Reported measurements

| compound | unit cell volume, measured |
|---|---|
| NaWO3 (perovskite, Pm-3m, Z = 1) | 56.18 Å³, or 11.24 Å³ per atom |
| MnBi2Te4 (R-3m, hexagonal axes, Z = 3, room-temperature powder XRD) | 665.8 Å³, or 31.70 Å³ per atom |
| VSi2 (C40, P6222, 9 atoms per cell) | 114.5 Å³, or 12.73 Å³ per atom |
| Ba2GeSe4 (P21/m, Z = 2, diffraction) | 430.1 Å³, or 30.72 Å³ per atom |
| BaNi2As2 (I4/mmm, Z = 2, single crystal, 250 K, single-crystal X-ray diffraction) | 200.2 Å³, or 20.02 Å³ per atom |
| LaIr3 (rhombohedral PuNi3 type, R-3m, hexagonal axes, Z = 9, hexagonal setting, diffraction) | 645.6 Å³, or 17.93 Å³ per atom |
| Ba3Ti3B2O12 (P-62m, 20 atoms per cell, diffraction) | 260.6 Å³, or 13.03 Å³ per atom |
| YB4 (tetragonal, P4/mbm, 20 atoms per cell) | 203.2 Å³, or 10.16 Å³ per atom |